## Br6 Ca3 I2 Mg1 in C2/m, No. 12
r2SCAN+rVV10 results
volume: 32.8 Å³ per atom

## Ni3 Ta1 in Pmmn, No. 59
r²SCAN results
volume: 12.0 Å³ per atom
experimental value: volume = 12.22 Å³/atom (diffraction)

## B1 Cu1 Hf1 in Cmcm, No. 63
r²SCAN results
volume: 12.4 Å³ per atom

## Mg2GeSiN4 in I-4
r2SCAN+D3(BJ)-ATM results
volume: 11.0 Å³ per atom

## O2 S1 in P21, No. 4, pressure: 0.5 GPa
rev-vdW-DF2 results
volume: 16.8 Å³ per atom
experimental value: O2 S1 (Aea2) at ambient pressure: volume = 18.45 Å³/atom (143 K, diffraction)

## Br4 Cl1 Cs2 I1 Sn2 in Amm2, No. 38
r²SCAN results
volume: 40.2 Å³ per atom

## Y3Pd2Al4 in C2/m
r²SCAN results
volume: 20.8 Å³ per atom

## Ba3 Hf1 P3 in P21/c, No. 14
r2SCAN+rVV10 results
volume: 32.2 Å³ per atom

## As1 Mg2 P7 in P1, No. 1, uniaxial strain ∥ [001]: -3%
GGA-PBEsol results
volume: 19.5 Å³ per atom

## NiAs-type BaO
optB88-vdW results
volume: 20.9 Å³ per atom

## Ge6 Hf1 Mn6 in P6/mmm, No. 191
r²SCAN results
volume: 14.0 Å³ per atom

## HfZr3C4 in I4/mmm
PET-OMAD-S (machine-learned potential) results
volume: 12.6 Å³ per atom

## Na2V2Br5Cl in Amm2
r2SCAN+rVV10 results
remark: not the ground state
volume: 28.4 Å³ per atom

## C1 Hf2 in P-31m, No. 162
PET-OMAD-S (machine-learned potential) results
volume: 15.8 Å³ per atom

## Ga4 Ir1 Rh1 Sc2 in Amm2, No. 38
r²SCAN results
volume: 16.6 Å³ per atom

## MgCd3STe3 in R3m
GGA-PBEsol results
volume: 31.6 Å³ per atom